When FeIrSi8 (space group Cmmm) is calculated with SevenNet-0 (machine-learned potential), the lowest optical phonon at the zone centre (negative if imaginary) is 54.39 cm⁻¹.
When N substituting for C in Sc4C2SSe (space group P-6m2) (1 in 8) is calculated with GGA-PBEsol, the substitution energy is -2.73 eV.
When ZnMg₅S₂Se₂Te₂ (space group No. 1) is calculated with GGA-PBEsol, the lowest optical phonon at the zone centre (negative if imaginary) is 46.44 cm⁻¹.
When magnesium chromium sulfide (MgCr₄S₈) (space group No. 166) is calculated with r²SCAN, the elastic constant (C11) is 110 GPa, the elastic constant (C12) is 37.4 GPa, the elastic constant (C13) is 39.0 GPa, the elastic constant (C33) is 94.4 GPa, the elastic constant (C44) is 35.2 GPa and the elastic constant (C14) is -5.9 GPa.
When rhodium boride (Rh₂B) (space group No. 43) is calculated with r²SCAN, the field gradient Vzz (B) is 0.39 ×10²¹ V/m², the field gradient's asymmetry (B) is 0.66, the quadrupole coupling size (B) is 0.387 MHz and the highest NQR line (B) is 0.207 MHz.
When Cs₃O₄ (space group No. 43) is calculated with HSE, the sizes of the largest moments within atomic spheres (O) is 0.20 μB.
When F on O's site next to a vacancy of O in α-quartz SiO2 (space group P3221) is calculated with r²SCAN (remark: F_O–v_O(+3) may not be converged), the binding energy (positive if they attract) (F_O(+1) + v_O(+2) → F_O–v_O(+3)) is -0.85 eV.
We ran r²SCAN on the Y-In compound Y₅In₃ (space group No. 193) and found that its volume is 29.4 Å³ per atom.
When antifluorite dipotassium hexachloropalladate is calculated with r²SCAN, the volume is 25.8 Å³ per atom. Experimentally, it has a volume of 24.86 Å³/atom (diffraction).
When the Zr-Ta-Rh compound Zr₂TaRh (space group No. 123) is calculated with r²SCAN, the shear modulus is 52.3 GPa, the Young's modulus is 141 GPa, the Poisson ratio is 0.35, the density is 10.2 g/cm³, the hydrostatic bulk modulus is 156 GPa and the universal anisotropy index is 0.82.
We ran HSE on HgCuAgSiS₄ (space group No. 82) and found that its theoretical band gap is 1.98 eV.
We ran r²SCAN on neodymium nickel germanide (NdNiGe₂) (space group No. 63) (remark: metallic, and in good metals electrons carry most of the heat) and found that its bulk over shear modulus is 1.95, its longitudinal sound speed is 4.79 km/s, its transverse sound speed is 2.64 km/s, its mean sound speed is 2.94 km/s, its Debye temperature is 331 K and its minimum lattice thermal conductivity is 0.80 W/(m K).
We ran r²SCAN on the Ba-Ag-Au compound BaAg₃Au (space group No. 107) and found that its field gradient Vzz (Ba) is 1.82 ×10²¹ V/m², its field gradient's asymmetry (Ba) is 0.00, its quadrupole coupling size (Ba) is 10.4 MHz and its highest NQR line (Ba) is 5.21 MHz.
When amorphous Ge₁₉Si₂₂As₇Se₅₂ is calculated with r²SCAN+rVV10 (remark: a learned potential made the glass), the harmonic heat capacity (100 K) is 0.227 J/(g K), the harmonic heat capacity (150 K) is 0.280 J/(g K), the harmonic heat capacity (200 K) is 0.311 J/(g K), the harmonic heat capacity (250 K) is 0.330 J/(g K), the harmonic heat capacity (300 K) is 0.342 J/(g K) and the harmonic heat capacity (400 K) is 0.356 J/(g K).
We ran the Boltzmann equation for a metal (on r²SCAN's electron-phonon coupling, with PBEsol's spin-orbit correction) on Nb3W (space group Fm-3m) and found that its mean free path of electrons at 300 K is 4.8 nm, its phonon-limited resistivity at 300 K is 11.78 μΩ cm, its resistivity at 300 K of a square wire 8 nm wide in r2SCAN, with any correction for spin-orbit coupling is 18.2 μΩ cm, its Drude lifetime of the electrons at 300 K in r2SCAN, with any correction for spin-orbit coupling is 5.9 fs, its ratio of the highest to the lowest resistivity by direction in r2SCAN, with any correction for spin-orbit coupling is 1.00 and its phonon-limited resistivity at 300 K along the best direction in r2SCAN, with any correction for spin-orbit coupling is 11.78 μΩ cm.
We ran r²SCAN on magnesium palladium platinum arsenide (MgPd₄PtAs) (space group No. 123) and found that its colour CIELAB (L*) is 82, its colour CIELAB (a*) is 1, its colour CIELAB (b*) is 4 and its colour CIELAB (C*) is 5.
When samarium holmium bromide (SmHoBr₃) (space group No. 12) is calculated with r²SCAN+rVV10, the mean electron effective mass is 1.70 electron masses.
When yttrium plutonium bromide (YPuBr₅) (space group No. 11) is calculated with r²SCAN+rVV10, the nearest neighbours (Y–Br) is 2.84 Å and the nearest neighbours (Pu–Br) is 2.99 Å.
When zirconium vanadium carbide (ZrV₃C₄) (space group No. 166) is calculated with PET-MAD-S 1.6 (machine-learned potential), the bulk modulus is 238 GPa.
When La3Ag9Zn2 (space group Immm) is calculated with r²SCAN, the width of hyperbolic range is 0.00 eV and the mean interband ε2 from 800 to 2500 nm is 46.
We ran SevenNet-l3i5+D3(BJ) (machine-learned potential) on BiRhI6 (space group C2) (remark: without LO-TO splitting) and found that its highest zone-center phonon frequency is 163 cm⁻¹.
When Sr₄P₂Se (space group No. 227) (calculated at 300 K) is calculated with r²SCAN+rVV10, the median free path (heat carriers) is 36 nm, the median speed (heat carriers) is 1.9 km/s and the median lifetime (heat carriers) is 17 ps.
When the (061) surface of Fe5Pd (space group Cmmm) is calculated with r²SCAN, the work function is 4.09 eV.
We ran r²SCAN on TmRh2Si2 (space group I4/mmm) and found that its width of hyperbolic range is 0.00 eV and its mean interband ε2 from 800 to 2500 nm is 32.
When the Sn₃GeO₅ (101) surface (space group No. 4) (terminated by Sn over Sn and 2 O) is calculated with r²SCAN, the tensile surface stress averaged over directions is 0.3 N/m.
We ran r²SCAN+rVV10 on C₃H₉SBr (space group No. 11) and found that its mean Bader basin volume (C) is 10.7 Å³, its mean Bader basin volume (H) is 5.8 Å³, its mean Bader basin volume (S) is 18.9 Å³ and its mean Bader basin volume (Br) is 41.6 Å³.
We ran r²SCAN on the Pd-Au-Sn compound Pd₉AuSn₂ (space group No. 123) and found that its interband ε2 (0.5 eV) is 95, its interband ε2 (0.75 eV) is 49, its interband ε2 (1 eV) is 38, its interband ε2 (1.25 eV) is 39, its interband ε2 (1.5 eV) is 31 and its interband ε2 (2 eV) is 21.
When the Sc-Pd-Pt-Zn compound Sc₄Pd₃PtZn₂ (space group No. 8) is calculated with HISS, the volume is 18.1 Å³ per atom.
We ran LAK on Sc2Cu2In (space group P4/mbm) and found that its theoretical band gap is 0.00 eV.
We ran DD-RSH-CAM on Br on Se's site in orthorhombic SiSe2 (space group Ibam) and found that its emission width at 300 K (hole capture at charge 0) is 0.58 eV.
We ran r²SCAN+rVV10 on barium manganese scandium sulfide (Ba₂MnScS₅) (space group No. 36) and found that its field gradient Vzz (Mn) is 8.48 ×10²¹ V/m², its field gradient's asymmetry (Mn) is 0.40, its quadrupole coupling size (Mn) is 67.7 MHz, its highest NQR line (Mn) is 19.7 MHz, its field gradient Vzz (Sc) is 2.12 ×10²¹ V/m² and its field gradient's asymmetry (Sc) is 0.63.
We ran r²SCAN+rVV10 on tungsten(IV) telluride (space group No. 187) and found that its electron density of states mass is 2.5 m_e, its effective density of conduction states at 300 K is 9.7e+19 per cm³, its distance to the next conduction band is 0.73 eV, its hole mass is 0.65 m_e, its hole density of states mass is 1.3 m_e and its effective density of valence states at 300 K is 3.7e+19 per cm³.